compound  space group  case  functional  result  observed
TiMoC  I-4m2  -  DFT-PBE  volume 13 Å3/atom  -
LaCu₂BS₄  I-42m  gap: HSE06, wavelength: 589, thickness: 500  an independent-particle absorption spectrum (r2SCAN, shifted to HSE06's gap)  calculated offset of the absorption edge above Eg 0.88 eV; variation of the optical absorption onset with polarisation 0.06 eV; absorption coefficient at 589 nm 0.22 per μm; photovoltaic efficiency limit for an absorber thickness of 500 nm 11.0 %  -
BaGa2H2  P-3m1  -  DFT-PBE  volume 18 Å3/atom  volume = 17.40 Å³/atom (diffraction)
caesium dimolybdate  P2₁/c  -  DFT-r2SCAN  mass per unit volume 4.45 g/cm^3; cohesion energy 5.19 eV atom⁻¹  -
diaspore (aluminum oxide hydroxide)  -  -  DFT-r2SCAN  enthalpy of formation -2.5 eV atom⁻¹  formation enthalpy = -999.4 kJ/mol, or -2.59 eV/atom (diaspore, 298.15 K)
Lu₁₂Ni₃Zn₄  R3  -  the learned potential PET-OMATPES, at its own relaxed structure and not DFT's  MLIP-relaxed volume 22.55 Å3/atom; E_f (MLIP energies, MLIP-relaxed geometries) -0.280 eV atom⁻¹; energy relative to competing phases from a machine-learning potential at its own optimized geometries 73 meV per atom  -
LiPtGa₂  Fm-3m  -  PET-OMAD-S (machine-learned potential)  VRH shear modulus G 21.73 GPa; Young's modulus (Voigt–Reuss–Hill average) 61.20 GPa; stiffness matrix element C11 113.0 GPa; stiffness matrix element C12 110.2 GPa; stiffness matrix element C44 65.65 GPa; ν (Hill average) 0.408  -
Sc₆Ta₃N₇  R-3m  -  DFT-r2SCAN  mass per unit volume 7.78 g/cm^3; formation energy with respect to competing phases 19 meV per atom; cohesion energy 6.90 eV atom⁻¹; DOS at EF 0.18 per eV per atom  -
half-Heusler HfCoBi  -  -  r2SCAN+rVV10  magnetic moment 0.0 μ_B/atom  -
LiRuGa₂  Fm-3m  -  DFT-r2SCAN  mass per unit volume 7.61 g/cm^3; formation energy with respect to competing phases 12 meV per atom; cohesion energy 3.74 eV atom⁻¹; DOS at EF 0.39 per eV per atom  -
LiSnF₃  R3m  -  r2SCAN+rVV10  enthalpy of formation -2.7 eV atom⁻¹  -
CaCN2  R-3m  -  DFT-PBEsol  volume 14 Å3/atom  volume = 14.54 Å³/atom (diffraction)